wurtzite MgSe (#186), -2% biaxial strain in the (0001) plane | PBE0@PBE | computed energy gap 4.34 eV; vs measured: unstrained MgSe (zincblende, F-43m): band gap 4.0 eV
MnFe₄F₁₅ (manganese iron fluoride) (#15) | r2SCAN+U | formation energy per atom -2.66 eV/atom
PtS₂ (platinum sulfide), point defect Al_Pt in a sheet, 25% Al | PBEsol | work function φ 6.43 eV
CdInAlTe4 (I-4) | HSE06 | atomic volume 35.0 Å^3/atom
HoO₂H (#31) | r2SCAN+rVV10 | density 7.84 g/cc | signed distance to the hull of all other phases (positive above) 33 meV per atom
ReNaSiO₆ (#149) | r²SCAN | computed smallest direct band-gap energy Eg,dir 2.24 eV
Li₂IrTlH₆ (lithium iridium thallium hydride) (#160) | r²SCAN | density 6.55 g/cc | signed distance to the hull of all other phases (positive above) 61 meV per atom | crystal binding energy relative to isolated atoms 2.94 eV/atom
La5Bi3I (P63/mcm) | PBE | density 8.09 g/cc | signed distance to the hull of all other phases (positive above) -3 meV per atom | crystal binding energy relative to isolated atoms 4.33 eV/atom | density of states at the Fermi level 0.70 per eV per atom
Ni₃Hf₂S₂ (nickel hafnium sulfide) (#166) | PBEsol | average DOS within approximately ±0.2 eV of the Fermi level 0.677 states/eV per atom | isotropic shear modulus μ (Hill approximation) 58.78 GPa | Young's modulus (Voigt–Reuss–Hill average) 156.8 GPa | elastic stiffness coefficient c11 223.9 GPa | elastic stiffness coefficient c12 102.9 GPa | elastic stiffness coefficient c13 122.7 GPa
PbZrO₃ (lead zirconium oxide) (#62) | HSE06@PBE | computed direct gap Eg,dir 3.854 eV
SnSb2Te4 (R-3m), sheet, 1 layer | rev-vdW-DF2 | cleavage energy 0.36 J m⁻²
Lu₂Ni₃B₆ (lutetium nickel boride) (#65) | r²SCAN (remark: the magnetic order is undecided) | magnetic moment 0.04 μB/atom
KAuF₄ (potassium gold fluoride) (#140) | r²SCAN | density 5.07 g/cc | crystal binding energy relative to isolated atoms 3.26 eV/atom; vs measured: density 5.07 g/cm³ (KBrF4 type, powder, X-ray density)
Ba₂Mn₃CoAs₄ (barium manganese cobalt arsenide) (#132) | r²SCAN | atomic volume 22.8 Å^3/atom
Nb-Ti-Mo compound NbTiMo₂ (#65) | r²SCAN | minimum optical phonon frequency ω_min at the Γ point (imaginary modes negative) 81.42 cm-1
Al₃Ta₃N₈ (aluminum tantalum nitride) (#6) | PBEsol | computed largest energy gap near the Fermi level 1.439 eV | computed energy gap between occupied and unoccupied states 1.439 eV
Sb3O3(BO3) (P63/m) | r²SCAN | formation energy per atom -1.67 eV/atom
CaBiWO₈As (#82) | r2SCAN, harmonic | minimum optical phonon frequency at q = 0 (r2SCAN, imaginary given as negative) 64 cm-1 | max. phonon frequency at q = 0 (r2SCAN, without NAC) 914 cm-1 | lowest wavenumber of the cell-doubling phonons calculated with r2SCAN (negative if imaginary) -56 cm-1 | frequency of the most unstable phonon mode from r2SCAN (negative, or 0 if all modes are stable) -56 cm-1 | upper limit of the r2SCAN phonon spectrum 915 cm-1
Al₄PSb₃ (#160), on the lattice of Al4PAs3 | PBE+D3 | computed direct gap Eg,dir 0.540 eV
K (Im-3m) | r²SCAN | bulk resistivity at room temperature 3.4 uOhm cm; vs measured: resistivity 6.8 μΩ cm (293 K)
AgNO₃ (#167) | HSE06 | atomic volume 13.9 Å^3/atom; vs measured: AgNO3 (Pbca): volume 12.97 Å³/atom (diffraction)
Mn-Fe-Be compound MnFeBe₄ (#164) | HSE06 | computed energy gap 0.00 eV
TiLiP₂S₆ (#149) | r2SCAN+rVV10 | density 2.56 g/cc | signed distance to the hull of all other phases (positive above) 34 meV per atom | crystal binding energy relative to isolated atoms 4.04 eV/atom
K₂NaAlF₆ (potassium sodium aluminum fluoride) (#225) | G₀W₀@r2SCAN | computed Eg,dir − Eg (G0W0, no excitonic effects) 0.00 eV
NaLi₄AuO₄ (sodium lithium gold oxide) (#12) | r²SCAN | atomic volume 10.1 Å^3/atom
PdTl (P63/mmc) | r²SCAN | formation energy per atom -0.21 eV/atom
CaK₂C₂O₆ (#166) | PBEsol | minimum optical phonon frequency ω_min at the Γ point (imaginary modes negative) 66.44 cm-1
cubic BaCl2 (Fm-3m) | PBEsol | Poisson's ratio (Voigt–Reuss–Hill average) 0.330 | longitudinal sound velocity vl (polycrystalline) 3.742 km/s | isotropic aggregate VS 1.886 km/s | Debye temperature (elastic) 199.0 K
KVF₆ (potassium vanadium fluoride) (#148) | r²SCAN | density 3.04 g/cc | signed distance to the hull of all other phases (positive above) -114 meV per atom | crystal binding energy relative to isolated atoms 4.44 eV/atom
ScAuGe (F-43m) | PBEsol | atomic volume 19.8 Å^3/atom; vs measured: ScAuGe (P63mc): volume 18.34 Å³/atom (diffraction)
δ-AlO₂H (#31) | r2SCAN+D4 | density 3.56 g/cc | signed distance to the hull of all other phases (positive above) 24 meV per atom; vs measured: density 3.533 g/cm³ (δ)
Li-Ga-Al compound LiGaAl (#194) | PBEsol | density 3.450 g/cc | unit-cell edge length c 5.999 angstrom